First-principles data

[DFT (PBEsol)] CuGeF6 in P-1: volume per atom = 12.0 Å³/atom
[r2SCAN+rVV10] AgAlS₂ (silver aluminum sulfide) in P3m1, No. 156: volume per atom = 18.1 Å³/atom [expt.: volume 18.14 Å³/atom (diffraction)]
[r2SCAN meta-GGA] Cu2AgAu in Fm-3m: volume per atom = 14.4 Å³/atom
[PET-OMat-S (machine-learned potential)] WHfZr₄N₆ in C2/m, No. 12: volume per atom = 13.6 Å³/atom
[r2SCAN meta-GGA] TaRhIrPd in Pmmm: volume per atom = 14.8 Å³/atom
[HSE06 hybrid DFT] CdZn3S3Te in P3m1: volume per atom = 23.5 Å³/atom
[PET-OMAD-S (machine-learned potential)] Ti₃Zr₃C₂N₄ in Pmm2, No. 25, ε_[010] = -1.2%, uniaxial: volume per atom = 10.8 Å³/atom
[r2SCAN+rVV10] Ir₂PtTe₆ in C2/m, No. 12: volume per atom = 24.6 Å³/atom